DFT results

Crystal & Symmetry & Case & measured & Theory & Remark & Result \\
\hline
tellurium dioxide (TeO2) & C2/c, #15 & (010) facet, outermost layer Te, subsurface 2 O, from the bulk band edges & - & hybrid DFT (HSE06) & - & conduction band minimum below the vacuum level 2.0 eV \\
BaGa4O7 & Pmn2_1, #31 & interstitial O & - & r2SCAN with HSE06 band edges & further charges may be stable & zero-phonon transition energy for electron capture by the q = -1 defect 2.41 eV; Franck-Condon shift dFC for capture of an electron by a center of charge -1 1.49 eV; avg. phonon energy (e⁻ capture at q = -1) 55 meV; lower limit of the Huang-Rhys parameter for electron capture at q = -1 27.2; classical barrier for nonradiative electron capture in the -1 charge state 0.14 eV; vertical emission energy for radiative electron capture by the -1 state 0.92 eV \\
Ba5Nd8Mn4O21 & I4/m, #87 & - & - & r2SCAN+U & - & θCW without 4f moments -17 K \\
C10H10Cl4MnN2(20-1) slab & C2/c, #15 & outermost layer H, subsurface CH, from the bulk band edges & - & hybrid DFT (HSE06) & - & conduction band minimum below the vacuum level 4.1 eV \\
C8H10FeO4 & P-1, #2 & - & - & r2SCAN+rVV10 & - & hull distance 115 meV/atom; cohesion energy 4.90 eV/atom; ρ_calc 1.82 g/cc \\
Ba3La3AlGa2Si3 & C2, #5 & - & - & rVV10 & doubtful: it includes the strain energy of another functional's geometry & E_form -0.4 eV/atom \\
ordered MgHf0.5Ti0.5 & R3m, #160 & - & - & DFT (r2SCAN) & - & ρλ product along the least favorable axis 51.9 ×10⁻¹⁶ Ω m² \\
SrPd3Rh4O12 & Im-3 & - & - & DFT (r2SCAN) & - & net magnetization 0.1 Bohr magnetons per atom \\
YBiTe3 & R3m & - & - & r2SCAN and r2SCAN+rVV10 & - & max. EO coefficient rij 20.7 pm/V; max. electro-optic FOM (n³r) 732 pm/V; maximum electro-optic figure of merit n³r/ε (ε along the field) 46.6 pm/V \\
TbAuIn & P-62m, #189 & - & - & DFT (r2SCAN) & - & ρλ product along the least favorable axis 75.0 ×10⁻¹⁶ Ω m² \\
hexagonal perovskite Ba5Nb4O15 & - & - & - & DFT (r2SCAN) & - & average Bader volume of Ba 21.8 Å³; average Bader volume of Nb 9.2 Å³; average Bader volume of O 13.3 Å³ \\
Cu2VSe4 & P-42m & - & - & r2SCAN+rVV10 & - & E_form -0.5 eV/atom \\
enargite-type copper thiophosphate & - & - & volume = 17.52 Å³/atom (diffraction) & hybrid DFT (HSE06) & - & V/N 18 A^3/atom \\
Sn(100) on LiF(001) (rock salt structure) & - & - & - & r2SCAN+rVV10 with HSE06 band edges & - & n-type Schottky barrier height 6.26 eV \\
Si2H7NS & Cc, #9 & -0.75% equibiaxial strain in (001) & - & hybrid DFT (HSE06) & doubtful: the cells may differ in a second way, such as a distortion that only some of them made, so their differences needn't come from the stated change & calculated lowest direct bandgap 4.091 eV; hole conductivity effective mass (directional harmonic mean) 1.412 m0 \\
HfNi4As2 & P42/mnm & - & - & DFT (r2SCAN) & - & V/N 13 A^3/atom \\
GdCrIrO6 & P-31c & - & - & r2SCAN+U & - & avg. Bader charge (Gd) 2.28 e; avg. Bader charge (Cr) 1.95 e; avg. Bader charge (Ir) 2.21 e; avg. Bader charge (O) -1.07 e \\
Sr3Th3F16 & P31m & - & - & r2SCAN+rVV10 & - & ρ_calc 6.65 g/cc; cohesion energy 6.01 eV/atom \\
Cr4OF11 & P1, #1 & - & - & r2SCAN+U and HSE06 & signs depend on the cell's orientation & piezoelectric strain tensor component d11 0.0 pC/N; piezoelectric strain tensor component d12 0.2 pC/N; piezoelectric strain tensor component d13 -0.6 pC/N; piezoelectric strain tensor component d14 0.3 pC/N; piezoelectric strain tensor component d15 0.1 pC/N; piezoelectric strain tensor component d16 0.3 pC/N \\
HgAuUTe3 & Cmcm, #63 & - & - & r2SCAN+rVV10 & - & V/N 29 A^3/atom \\
P4_12_12 Ti5Si4(001) on top of P-62m Pd2Si(10-10) & - & - & - & r2SCAN+rVV10 & - & work of separation 3.54 J m-2; shortest film–substrate distance 2.36 Å; ΔΦ (Ti5Si4 relative to Pd2Si) -1.19 eV \\
ZnAt2 & P4_2/nmc, #137 & - & - & r2SCAN+rVV10 & - & DOS effective mass md* of the conduction band 0.16 m0; effective density of states for electrons at T = 300 K 1.5e+18 per cm³; energy separation to the next conduction band 1.42 eV; mh* 1.0 m0; hole DOS effective mass 4.2 m0; effective density of states for holes at T = 300 K 2.2e+20 per cm³ \\
VTi2Pt2S10 & P-3m1, #164 & - & - & PBEsol+SOC & - & net magnetization 0.1 Bohr magnetons per atom \\
CsBiSnBr6 & P312, #149 & - & - & r2SCAN shifted to the HSE06 gap + spin-orbit coupling & - & ordinary index no at 589 nm (E ⊥ c) 2.20; real part of the refractive index for E ∥ c at 589 nm 2.17 \\